- Ta$_3$B$_2$S (space group P6$_3$/mmc, #194): r²SCAN reflectance at 450 nm 44 %, reflectance at 550 nm 49 %, reflectance at 633 nm 50 %, reflectance at 650 nm 51 %
- La$_2$SnS$_5$ (space group Pbam, #55), Sn-on-S antisite (Sn$_{\mathrm{S}}$), 4g (0.19, 0.07, 0): r2SCAN with HSE06 band edges (remark: further charges may be stable) (4+/3+) CTL above the VBM 0.15 eV, (4+/3+) CTL below the CBM 0.44 eV, (3+/2+) CTL above the VBM 0.33 eV, (3+/2+) CTL below the CBM 0.26 eV, (2+/0) CTL above the VBM 0.57 eV, (2+/0) CTL below the CBM 0.03 eV
- gadolinium calcium oxyborate (space group Cm, #8): HSEsol atomic volume 12 A^3/atom [experiment: volume 12.49 Å³/atom (diffraction)]
- La$_2$ZnSb$_4$ (space group P$\bar{4}$m2, #115): r2SCAN+rVV10 La-site V$_{zz}$ -5.02 ×10²¹ V/m², lanthanum electric field gradient (EFG) asymmetry parameter 0.81, magnitude of the La quadrupole coupling constant 25.0 MHz, highest zero-field quadrupole resonance frequency of the La nuclei 4.99 MHz, Zn-site V$_{zz}$ 1.12 ×10²¹ V/m², zinc electric field gradient (EFG) asymmetry parameter 0.00
- K$_3$InI$_4$ (space group Cmmm, #65): r2SCAN+rVV10 E$_{hull}$ 21 meV atom⁻¹, cohesive energy (E$_{coh}$) 2.78 eV/atom, ρ 3.60 g/cc, SOC-corrected formation energy -1.364 eV/atom
- tetragonal Mo$_3$B$_2$(100) on top of orthorhombic TiSi(001): r2SCAN+rVV10 work per unit area to separate the interface into two free surfaces 4.11 J m⁻², shortest film–substrate distance 2.09 Å, contact potential difference (CPD) -0.149 eV
- MgIn (space group I4$_1$/a, #88), (100) facet: r²SCAN surface energy γ 0.5 J m⁻²
- C$_8$H$_8$Cl$_2$CoN$_4$S$_2$ (space group C2/c, #15): r2SCAN+rVV10 mean Co Bader volume 11.2 Å^3, mean C Bader volume 9.5 Å^3, mean N Bader volume 12.7 Å^3, mean H Bader volume 5.1 Å^3, mean S Bader volume 32.0 Å^3, mean Cl Bader volume 33.0 Å^3